Formula; Symmetry; System; Method; Result; lab value
RbAg5S3; P-62c; -; r2SCAN shifted to the HSE06 gap; "calculated onset energy in excess of the band gap Eg 0.74 eV; photon energy at which the direct absorption coefficient reaches 10 μm⁻¹ 2.71 eV; direct-transition absorption coefficient α(589 nm) 2.1 per μm; ideal solar cell efficiency for a 0.5 μm thick absorber with direct absorption only 12.8 %"; -
RbLiMg2Cl6; C2/c; -; r2SCAN with spin–orbit coupling; "valence-band spin-splitting energy 0.00 meV; α (VB spin splitting) 0.00 eV Å; conduction-band spin splitting 0.00 meV; SOC-induced spin-splitting parameter α (conduction band) 0.00 eV Å"; -
SbO(AsO4); C2/c; 600 K; DFT (r2SCAN); "frequency at which the normalised accumulated lattice thermal conductivity for 100 nm crystallites reaches 50% 75 cm-1; frequency at which the normalised accumulated lattice thermal conductivity for 100 nm crystallites reaches 90% 240 cm-1"; -
Im-3m Fe(111) on R-3m Sr2NI(0001); -; -; r2SCAN+rVV10; "closest atomic contact across the interface 2.73 Å; interface dipole -0.133 eV"; -
La3AgSiSe7; P63; Se on Si's site; r2SCAN with HSE06 band edges; "N_unpaired (q = +2) 0.00; N_unpaired (q = +1) 1; N_unpaired (q = 0) 0.00; N_unpaired (q = -1) 1; N_unpaired (q = -2) 0.00"; -
BaAgSn2Se6; C2/c; -; r2SCAN+rVV10; ΔHf -0.70 eV/atom; -
Re2Co21B6; Fm-3m; -; DFT (r2SCAN); volume per atom 9.6 Å3/atom; volume 10.02 Å³/atom (diffraction)
TiAgZn4; P4/mmm; -; DFT (r2SCAN); volume per atom 14.9 Å3/atom; -
Li4FeSbO6; C2; -; r2SCAN+U; "electron DOS effective mass 17 mₑ; 300 K effective density of conduction-band states NC 1.8e+21 cm⁻³; ΔE to next CB (same spin) 0.02 eV; valence-band hole effective mass 5.6 mₑ; hole DOS effective mass 8.1 mₑ; VB effective density of states at room temperature 5.8e+20 cm⁻³"; -
I4/mcm CuAl2(211) on I-42d ZnSnSb2(110); -; -; r2SCAN+rVV10; "closest atomic contact across the interface 2.39 Å; interface dipole -0.23 eV"; -
LiTlAgCl3; P21/m; -; r2SCAN+rVV10; calculated lowest direct energy gap with spin–orbit effects 3.38 eV; -
Tl3CaCd2F9; P-3m1; -; DFT (r2SCAN); "average QTAIM atomic volume of Tl 28.9 Å3; average QTAIM atomic volume of Ca 11.1 Å3; average QTAIM atomic volume of Cd 13.5 Å3; average QTAIM atomic volume of F 15.0 Å3"; -